First-principles data

LaAuIn5 (P4/mmm)
functional: HSE06 hybrid DFT
lowest zone-center optical phonon frequency (negative if imaginary): 56.42 cm^-1

CoRe₂Sn₃ (Cmmm), in the Mn₂CoSn₃ lattice
functional: SevenNet-0 (machine-learned potential)
remark: without LO-TO splitting
highest Γ-point phonon frequency: 247 cm^-1

NaPuSr₂Te₄ (P2/m)
functional: r2SCAN+rVV10
absolute local spin moment on Pu including SOC: 4.79 μB

AuRhO2 (P63/mmc), neutral Au-on-Rh antisite, 32-atom cell
functional: DFT (PBEsol)
remark: doubtful
net spin magnetic moment per cell: 0.500 μB
largest local spin magnetic moment μ_spin: 0.174 μB

AgIn₅S₈ (P-42m)
functional: HSE06 hybrid DFT
calculated direct band gap: 1.83 eV
calculated electronic band gap Eg with SOC included: 1.68 eV
lab value: AgIn5S8 (alloy, Fd-3m): band gap = 1.84 eV (ellipsometry)

LiMgN₆V₄ (P6₃22)
functional: r2SCAN meta-GGA
formation enthalpy: -1.18 eV per atom

L12 CrPd₃ (Pm-3m), (001)-plane biaxial strain: -0.8%
functional: PBEsol+DMFT
largest local d moment surviving at long times in the paramagnet: 4.268 μB
largest instantaneous d-shell moment m_inst: 4.367 μB

YMgCo (Cmcm)
functional: r2SCAN meta-GGA
magnetic transition temperature from mean-field theory (MFT): 1410 K
Weiss temperature θW: 1190 K
magnon bandwidth: 1550 meV
highest magnon speed: 95 km s⁻¹

Ca4MnFe3O10 (P21/c)
functional: r2SCAN+U and HSE06
wavenumber of the most intense infrared band: 569 cm^-1
highest infrared intensity among the vibrational modes: 1959 km/mol
sum of IR intensities: 15663 km/mol
highest LO frequency of the IR-active modes: 750 cm^-1

Ge₂Ru₃SiY₃ (P-62m), Mössbauer signal from 99Ru nuclei
functional: r2SCAN meta-GGA
Ru isomer shift relative to Ru metal: -0.42 mm/s
quadrupole coupling eQV_zz at the Ru site: 0.58 mm/s
principal component of the electric field gradient at the ruthenium site: 7.54 ×10²¹ V/m²
ηQ(Ru): 0.08

Cl₁₂Cs₄SbTl (I4₁/amd)
functional: r2SCAN+rVV10
principal component of the electric field gradient at the cesium site: -3.22 ×10²¹ V/m²
ηQ(Cs): 0.16
magnitude of e²qQ/h at the Cs site: 0.267 MHz
highest ν_NQR(Cs): 0.057 MHz
principal component of the electric field gradient at the thallium site: -1.49 ×10²¹ V/m²
ηQ(Tl): 0.00

C₁₅H₁₄O₅S (P-1)
functional: r2SCAN+rVV10
me*: 43.00 m0